Computed values

compound & symmetry & method & ΔE$_f$ [eV/atom] & experimental value \\
\hline
Pt$_2$ScZr$_2$ & P4/mbm & r2SCAN meta-GGA & -0.99 & - \\
MoO$_6$Tm$_2$ & C2/c & r2SCAN meta-GGA & -3.27 & - \\
LiMgN$_4$TaZr & C2 & r2SCAN meta-GGA & -1.44 & - \\
Zn2GaTaN4 & Pmn21 & r2SCAN meta-GGA & -0.68 & - \\
Ga$_{11}$O$_{48}$Ti$_2$V$_{11}$ & P1 & r2SCAN meta-GGA & -2.38 & - \\
Cl$_5$FRb$_2$V & I4mm & r2SCAN+U+rVV10 & -2.02 & - \\
Y5PdCu4 & P4/mmm & r2SCAN meta-GGA & -0.35 & - \\
Au$_5$Cu$_4$Mg & P4/mmm & r2SCAN meta-GGA & -0.16 & - \\
zinc-blende ClCu & F$\bar{4}$3m & DFT (PBE) & -0.41 & formation enthalpy = -137.2 kJ/mol \\
Ce$_2$GeLaN$_5$ & I4/mcm & r2SCAN meta-GGA & -1.31 & - \\
NdB6 & Pm-3m & SCAN & -0.52 & formation enthalpy = -327 kJ/mol (at 298 K) \\
Nb$_2$Ta$_2$V & C2/m & r2SCAN meta-GGA & 0.05 & - \\